DFT results

Task: estimate the r2SCAN result for AlSc₂B₂ [Cmmm].
Answer: permittivity at 633 nm (ε1) 5.6 and permittivity at 633 nm (ε2) 15

Task: estimate the r2SCAN result for Co₂CrTi [P4/mmm].
Answer: bulk modulus 182 GPa

Q: What does r2SCAN give for W₄TbNa₅O₁₆ [I4₁/a]?
A: The nearest neighbours (W–O) is 1.76 Å, the nearest neighbours (Na–O) is 2.29 Å and the nearest neighbours (Tb–O) is 2.37 Å.

Q: What does r2SCAN give for Ag₄Ca₂Ba [Immm]?
A: The permittivity at 633 nm (ε1) is -8.9 and the permittivity at 633 nm (ε2) is 8.2.

Q: What does r2SCAN give for BaN₆ [P2₁/m]?
A: The energy of formation is -0.23 eV per atom.
In experiments on it, the formation enthalpy is -22.3 kJ/mol (monoclinic, 298 K).

Task: estimate the optB88-vdW result for Re₂NbZr [P4/mmm] (shear strain of +2.25% between the [100] and [001] directions).
Answer: density of states within about 0.2 eV of the Fermi level 0.620 states/eV per atom and mean Fermi velocity 5.250 10⁵ m/s

Q: What does r²SCAN+U give for Ti2WO6 [C2/m]?
A: The elastic constant (C44) is 124 GPa, the elastic constant (C55) is 166 GPa, the elastic constant (C66) is 120 GPa, the elastic constant (C15) is -10.8 GPa, the elastic constant (C25) is 24.9 GPa and the elastic constant (C35) is 17.9 GPa.

Task: estimate the r²SCAN+U result for K2NaPuO5 [Immm].
Answer: energy above hull 80 meV/atom and density 4.55 g/cm³

Q: What does r²SCAN+rVV10 give for Ta₂O₅ [Cmmm]?
A: The calculated smallest direct gap is 3.326 eV.
Experimentally, Ta2O5 (Amm2) has a band gap of 4.0 eV (powder, diffuse reflectance).

Q: What does r2SCAN give for Cu₂Mg₃As₃O₁₂ [C2/c]?
A: The bulk modulus is 118 GPa.

Q: What does r²SCAN+rVV10 give for Ag₂BaGeSe₄ [I222]?
A: The energy of formation is -0.84 eV per atom.

Q: What does r2SCAN give for Ti₅In₂N₃ [R-3m]?
A: The nearest neighbours (Ti–N) is 2.06 Å and the nearest neighbours (In–Ti) is 2.98 Å.

Task: estimate the r2SCAN result for Ir₂CoW [Cmcm].
Answer: net moment 0.00 μB per atom

Q: What does r2SCAN give for the (11-1) facet of CdCu₂SiTeSe₃ [Cm] (half a layer of Cd termination above Se, from the bulk band edges)?
A: The surface ionization energy is 5.04 eV.

Task: estimate the r²SCAN+U result for SrNiPuO6 [C2/c].
Answer: mean Bader basin volume (Sr) 17.6 Å³, mean Bader basin volume (Ni) 7.7 Å³, mean Bader basin volume (Pu) 13.1 Å³ and mean Bader basin volume (O) 14.9 Å³

Q: What does r²SCAN+rVV10 give for In₂TlCs₃Br₆ [C2/m]?
A: The energy above hull is 77 meV/atom, the cohesive energy is 2.94 eV/atom, the density is 4.43 g/cm³ and the formation energy with spin-orbit coupling is -1.352 eV/atom.